Simulation summary

* β-germanium(IV) nitride: r2SCAN (remark: without LO-TO splitting) highest Γ-point phonon frequency 916 1/cm [lab value: Ge3N4 (Fd-3m): highest zone-centre phonon 856 cm⁻¹ (powder, Raman spectroscopy)]
* MnPd$_{9}$Pt$_{2}$ in P4/mmm: r2SCAN Mn 3d orbital occupancy per atom 5.4, E$_{F}$-referenced center of mass of the occupied Mn 3d partial DOS -2.77 eV, Pd 4d orbital occupancy per atom 9.3, E$_{F}$-referenced center of mass of the occupied Pd 4d partial DOS -2.67 eV, Pt 5d orbital occupancy per atom 9.0, E$_{F}$-referenced center of mass of the occupied Pt 5d partial DOS -2.90 eV
* WSeS in P-3m1: r2SCAN average high-frequency dielectric constant ε$_{∞}$ 11.20, average static dielectric constant 11.3, average polar phonon energy 29 meV, average phonon energy 29 meV
* Na$_{3}$Cr$_{3}$TiS$_{8}$ in R$\bar{3}$m: r2SCAN E$_{f}$ -1.31 eV atom⁻¹
* amorphous In40Sn34Si26 oxide: r2SCAN+rVV10 (remark: a learned potential made the glass) harmonic phonon specific heat at 100 K 0.174 kJ/(kg K), harmonic phonon specific heat at 150 K 0.257 kJ/(kg K), harmonic phonon specific heat at 200 K 0.322 kJ/(kg K), harmonic phonon specific heat at 250 K 0.373 kJ/(kg K), harmonic phonon specific heat at 300 K 0.411 kJ/(kg K), harmonic phonon specific heat at 400 K 0.464 kJ/(kg K)
* Mg$_{2}$GaSbN$_{4}$ in Pmn2$_{1}$: r2SCAN refractive index n$_{a}$ (E ∥ a) 2.320, index of refraction for b-polarized light 2.185, n (E ∥ c) 2.295
* Zn2Mn3O8 in C2/m, at 300 K: r2SCAN+U lattice thermal conductivity along the a axis within a single 100 nm grain 4.6 W m-1 K-1, b-axis κ$_{ph}$ within one 100 nm crystallite 7.6 W m-1 K-1, intragranular κ$_{lat}$ along the c axis (grain size 100 nm) 9.0 W m-1 K-1
* BaCdBi$_{2}$ in I4/mmm: r2SCAN+rVV10 average volume per atom 33.4 Å³/atom
* CaMgPt2Al in I-4m2: r2SCAN unscreened Drude plasma frequency ħω_p 5.64 eV, lowest bare plasma energy over all polarisations 5.37 eV, energy of the lowest-lying plasmon 9.93 eV, plasmonic FOM (−Re ε/Im ε) at 633 nm 0.59, total solar absorptance of an opaque surface 35 %, daylight transmittance of a 10 nm film 38 %
* ordered Ge$_{0.75}$Si$_{0.25}$O$_{2}$(010) surface in Immm: r2SCAN E$_{vac}$ − E$_{VBM}$ 8.19 eV
* TiRu2Al5Si in C2: r2SCAN total magnetic moment per atom 0.00 μB/atom
* YPt$_{2}$B$_{2}$ in C2/c: r2SCAN C44 72.6 GPa, C55 61.3 GPa, C66 56.9 GPa, C15 -7.5 GPa, C25 12.9 GPa, C35 9.9 GPa